Task: estimate the HSE06 result for Lu2GeO5 (Pnma).
Answer: computed bandgap energy 5.26 eV

Q: What does HSE06 give for disodium carbonate (P63/mmc)?
A: The computed bandgap energy is 5.13 eV.

Q: What does HSEsol give for SnGaAg2Ba (Imm2)?
A: The computed bandgap energy is 0.00 eV.

Task: estimate the HSE06 result for Cd5MgS2Te4 (P3m1) (at 6 GPa).
Answer: computed bandgap energy 1.13 eV

Q: What does HSE06 give for a (100) slab of Ga2Ta4C (Pbam) (3.6 Å film)?
A: The computed bandgap energy is 0.00 eV.

Q: What does HSE06 give for Al2B3N4Sb (Imm2)?
A: The computed bandgap energy is 0.00 eV.

Q: What does optB88-vdW give for CuCoLaCa (C2)?
A: The computed bandgap energy is 0.00 eV.

Q: What does HSE06 give for Na2Ba3C4N8 (P21/c)?
A: The computed bandgap energy is 4.56 eV.

Q: What does HSE06 give for Mg2TaHf (P4/mmm)?
A: The computed bandgap energy is 0.00 eV.

Task: estimate the B1WC result for TaCuAg2Te4 (P-42m).
Answer: computed bandgap energy 2.00 eV

Task: estimate the r²SCAN+rVV10 result for Bi3Pd3Y (P63/mmc).
Answer: computed bandgap energy 0.00 eV

Task: estimate the HSE06 result for In3Al2P5 (R3m).
Answer: computed bandgap energy 1.96 eV
As measured, In3Al2P5 (alloy, P63mc) has a band gap of 2.23 eV (nanostructure, 300 K, photoluminescence).

Q: What does r2SCAN give for BaCdSe2O6 (Pnma)?
A: The computed bandgap energy is 3.71 eV.

Q: What does HSE06 give for Sn3Hf7O20 (P2/c)?
A: The computed bandgap energy is 5.75 eV.

Task: estimate the HSE06 result for Au5CuSi (P4/mmm).
Answer: computed bandgap energy 0.00 eV

Task: estimate the HSE06 result for Cu2SiSe2S (Cmc21).
Answer: computed bandgap energy 1.89 eV